DFT results

compound & space group & functional & r²SCAN bandgap excluding SOC [eV] & measured \\
\hline
monoclinic ordered Na$_{1.5}$Li$_{0.5}$ZrS$_{3}$ & C2/m, no. 12 & r2SCAN & 2.01 & - \\
rhombohedral NbAcBa$_{2}$O$_{6}$ & R$\bar{3}$, no. 148 & r2SCAN & 3.73 & - \\
tetragonal Zn$_{2}$Tl$_{2}$RbF$_{7}$ & I4/mmm, no. 139 & r2SCAN & 4.42 & - \\
triclinic C$_{14}$H$_{13}$ClO$_{4}$ & P$\bar{1}$, no. 2 & r2SCAN & 2.97 & - \\
monoclinic SnNa$_{2}$O$_{3}$ & C2/c, no. 15 & r2SCAN & 3.42 & band gap = 4.2 eV (powder, diffuse reflectance at room temperature) \\
KNa7Pb2O7 & P21/c & r2SCAN & 1.11 & - \\
monoclinic K$_{2}$SiO$_{3}$ & P2$_{1}$/c, no. 14 & r2SCAN & 4.53 & - \\
matlockite-type BaClF & - & r2SCAN & 5.95 & - \\
RbKRe2O8 & C2/m & r2SCAN & 4.82 & - \\